Simulation summary

Within r²SCAN+rVV10, Mg₃RuSn (space group R3̄m) is found to have a mean atomic volume of 23.1 Å³ per atom.

Sr2AlO3Br (space group P21/c) was studied in DFT (r2SCAN), where its mean atomic volume equals 19.5 Å³ per atom.

SrCu₃Mn₄O₁₂ (space group Im3̄) was studied in r²SCAN+U, where its mean atomic volume equals 9.5 Å³ per atom.

Sn2S3Se (space group Fmm2) (at 12 GPa) was studied in r²SCAN+D3(BJ), where its mean atomic volume equals 19.1 Å³ per atom.

W₂RuPt (space group P4/mmm) was studied in hybrid DFT (HSE06), where its mean atomic volume equals 14.8 Å³ per atom.

ZnSe (space group P6₃mc) was studied in DFT (PBEsol), where its mean atomic volume equals 22.4 Å³ per atom. When ZnSe (F-43m) is measured, the volume is 22.76 Å³/atom (diffraction).

CoAlB (space group P6̄2m) was studied in DFT (r2SCAN), where its mean atomic volume equals 9.4 Å³ per atom.

BaAuGe (space group P6̄m2) was studied in hybrid DFT (HSE06), where its mean atomic volume equals 28.5 Å³ per atom.

Within r²SCAN+rVV10, NaCuTe (space group Pnma) is found to have a mean atomic volume of 24.1 Å³ per atom. When NaCuTe (P4/nmm) is measured, the volume is 22.73 Å³/atom (diffraction).

CaAg₁₀Al₂ (space group Fmmm) was studied in DFT (r2SCAN), where its mean atomic volume equals 18.4 Å³ per atom.

Hf₃ZnN (space group Pm3̄m) was studied in r²SCAN+rVV10, where its mean atomic volume equals 16.5 Å³ per atom.

GeSiC (space group Imm2) (ε_[100] = -3%, uniaxial) was studied in GFN1-xTB (tight binding), where its mean atomic volume equals 15.2 Å³ per atom.

Ca₂CuGa (space group P2₁/m) was studied in DFT (r2SCAN), where its mean atomic volume equals 25.2 Å³ per atom.

C₂H₅NS (space group P2₁/c) was studied in r²SCAN+rVV10, where its mean atomic volume equals 10.1 Å³ per atom. Experiment gives it a volume of 10.51 Å³/atom (100 K, diffraction).

Within DFT (r2SCAN), Cs₂W(O₂)₄ (space group P2₁/c) is found to have a mean atomic volume of 18.2 Å³ per atom.

Al₂GaP₂As (space group I4mm) was studied in DFT (r2SCAN), where its mean atomic volume equals 17.0 Å³ per atom.

Zr(SeO₃)₂ (space group R3̄) was studied in r²SCAN+rVV10, where its mean atomic volume equals 16.2 Å³ per atom.

Within MACE-MPA-0 (machine-learned potential), SrAuZn₂Ga (space group Fmm2) is found to have a mean atomic volume of 21.6 Å³ per atom.

marcasite-type NiSe₂ (space group Pnnm) was studied in DFT (r2SCAN), where its mean atomic volume equals 18.7 Å³ per atom. As measured, NiSe2 (Pa-3) has a volume of 17.65 Å³/atom (diffraction).

BaAg₂Si₂ (space group I4/mmm) was studied in hybrid DFT (HSE06), where its mean atomic volume equals 21.8 Å³ per atom.

Within DFT (r2SCAN), AgInGa₅ (space group P4/mmm) ((110) in-plane biaxial strain of +1.2%) is found to have a mean atomic volume of 19.8 Å³ per atom.

Within DFT (r2SCAN), Sr₂IrGe (space group R3m) is found to have a mean atomic volume of 33.1 Å³ per atom.

TlCoS₄ (space group P1̄) was studied in r²SCAN+rVV10, where its mean atomic volume equals 22.5 Å³ per atom.

Sr₃AsSb (space group Pmmn) was studied in DFT (PBEsol), where its mean atomic volume equals 34.5 Å³ per atom.

Within r²SCAN+rVV10, TeClF₃ (space group P4₁) is found to have a mean atomic volume of 21.8 Å³ per atom.

Within hybrid DFT (HSE06), LaMo2Ge2C (space group P4/mmm) is found to have a mean atomic volume of 16.8 Å³ per atom.

Within DFT (r2SCAN), La3CuAl3Ge2 (space group P-62m) is found to have a mean atomic volume of 22.6 Å³ per atom.

Within r²SCAN+U, Co3OF5 (space group Pm) is found to have a mean atomic volume of 11.2 Å³ per atom.

Within DFT (r2SCAN), YScW4 (space group F-43m) is found to have a mean atomic volume of 19.2 Å³ per atom.

NaCeMoO₄ (space group Imma) was studied in r²SCAN+U, where its mean atomic volume equals 14.9 Å³ per atom.

Within WC, LiLaS₂ (space group P3̄m1) is found to have a mean atomic volume of 23.4 Å³ per atom.

NiCu₂ (space group Pnma) was studied in DFT (r2SCAN), where its mean atomic volume equals 11.0 Å³ per atom.